Computed values

YAu2InGa (space group P4/nmm, tetragonal)
functional: DFT-r2SCAN
λ at the reflectance dip: 480 nm
reflectance R(λ_dip): 46 %

AlN (space group R3m)
functional: DFT-r2SCAN
ratio of bulk to shear moduli (K/G): 1.58
longitudinal sound velocity vL: 10.9 km s⁻¹
shear sound velocity: 6.38 km s⁻¹
average sound velocity: 7.07 km s⁻¹
ΘD: 964 K
minimum lattice thermal conductivity: 2.8 W/(m K)
measured: AlN (P63mc): mean speed of sound 7.092 km/s (single crystal, average of measured single-crystal elastic constants); AlN (wurtzite, P63mc): longitudinal speed of sound 10127 m/s, transverse speed of sound 6333 m/s, Debye temperature 1150 K

BaSn2O3 (space group Cmcm, orthorhombic)
functional: r2SCAN shifted to the HSE06 gap
refractive index in the long-wavelength limit: 2.31
optical permittivity ε_opt: 5.35
n at 589 nm: 2.51
long-wavelength birefringence: 0.259
589 nm birefringence: 0.280
direct absorption onset at α = 1 μm⁻¹: 1.53 eV

Hf5ZrO6 (space group P-6), +4.5% shear strain between [1-100] and [0001]
functional: DFT-r2SCAN
lowest optical-branch frequency at the BZ center (negative for an imaginary mode): 128.5 1/cm